First-principles data

- orthorhombic YRh3Si2 (Imma): r2SCAN Drude plasma frequency 2.7 eV, ⟨v_F²⟩^(1/2) 0.54 ×10⁶ m/s, ω_log 15 meV, root-mean-square phonon energy ħω_2 weighted by electron–phonon coupling 23 meV, λ⟨ω²⟩ 85 meV², median phonon energy weighted by α²F(ω)/ω 15 meV
- Ag4Zn2Al (Cmmm): r2SCAN real relative permittivity (n² − k²) at 633 nm -10, ε″(633 nm) 16
- Cu3TaTe4 (P-43m): r2SCAN+rVV10 and r2SCAN largest longitudinal piezoelectric stress constant 0.11 C/m², maximum longitudinal piezoelectric strain constant 2.1 pC/N, max. piezo charge constant d (shear mode) 3.7 pC/N, magnitude of the hydrostatic piezoelectric coefficient dh 0.0 pC/N, maximum longitudinal g coefficient 26.0 mV m/N, (k_t²)_max 0.2 %
- rhombohedral Cu2FeSc3O7 (R3m): r2SCAN+U incompressibility 167 GPa
- Zr2TiFe4As4 (Pm): r2SCAN maximum ρλ over the transport axes 98.9 ×10⁻¹⁶ Ω m²
- TiPbB (Cmmm): r2SCAN calculated bandgap energy 0.00 eV
- monoclinic La2TaMoN5 (P21): r2SCAN elastic constant C13 43.5 GPa, elastic constant C22 162 GPa, elastic constant C23 89.9 GPa, elastic constant C33 251 GPa, elastic constant C44 79.6 GPa
- SrMgP3O2N5 (P21/c), La on Sr's site, in the growth that favours it most: r2SCAN with HSE06 band edges (remark: further charges may be stable) formation energy at the VBM for charge state +1 -2.45 eV
- cubic VMo3 (Fm-3m): r2SCAN calculated bandgap energy 0.00 eV
- Zr3Cu4Ge2 (P-62m): r2SCAN number of electrons in occupied 4p states per Ge atom 3.3, DOS-weighted average of E − EF over occupied Ge 4p states -3.35 eV
- tetragonal FeCoNi2 (P4/mmm), +2% biaxial (001) strain at constant perpendicular cell length: HSE06 net spin moment 1.64 Bohr magnetons per atom
- Cu2PdF8 (P21/c): r2SCAN+U atomic volume 12.4 Å^3/atom
- monoclinic Ca8RuAg2 (Cm): r2SCAN formation enthalpy -0.04 eV/atom
- NaBi2TaO6 (R3), R3 order with 50% unlike pairs: r2SCAN formation enthalpy -2.05 eV/atom
- orthorhombic ScNiSi3 (Cmmm): r2SCAN with spin–orbit coupling (remark: The undoped crystal's own electrons and holes change the coefficient by 10 μV/K or more up to 10²¹ per cm³ at 300 K, up to 10²¹ at 600 K and up to 10²¹ at 900 K, and the second set's often at heavier doping and lower temperature too. Those values hang on the overlap, and on giving electrons and holes the same relaxation time) thermopower S (undoped, c direction, 900 K) 8 μV K⁻¹
- glassy S0.52Ge0.25Sb0.23: a learned potential density 3.812 g/cc, atomic number density 36.534 atoms/nm³, ⟨r⟩ 2.761
- triclinic PtC6N4H12Cl2 (P-1): r2SCAN+rVV10 energy above hull (E_hull) 294 meV/atom, atomisation energy per atom 4.22 eV/atom, density 2.54 g/cc, spin-orbit-corrected formation energy per atom -0.125 eV/atom
- monoclinic Ag3MnCl7 (Cm): r2SCAN TC 105 K, magnetic ordering temperature in the mean-field approximation 140 K, Curie–Weiss temperature 140 K, spin wave (SW) bandwidth WSW 45 meV
- cubic perovskite NaTaO3: PBEsol+SOC calculated bandgap energy 2.07 eV; vs experiment: NaTaO3 (orthorhombic, Pnma): band gap = 4.1 eV (direct)
- tetragonal La2Ga2Al5 (P4/mmm): r2SCAN maximum ρλ over the transport axes 31.3 ×10⁻¹⁶ Ω m²
- rhombohedral Y2CTe (R-3m): r2SCAN+rVV10 atomic volume 22.2 Å^3/atom
- monoclinic Zn2P2S6 (C2/m), based on the r²SCAN-rVV10 crystal structure: G0W0@HSE06 calculated bandgap energy 3.74 eV; vs experiment: band gap = 3.5 eV
- tetragonal FrKS (P4/nmm): r2SCAN+rVV10 zz component of the S electric-field-gradient tensor in its principal axis system 0.22 ×10²¹ V/m², quadrupole asymmetry parameter for sulfur 0.00, S quadrupolar coupling magnitude 0.367 MHz, highest ν_NQR(S) 0.183 MHz
- trigonal Pt3AsTe5 (P31m): r2SCAN incompressibility 46 GPa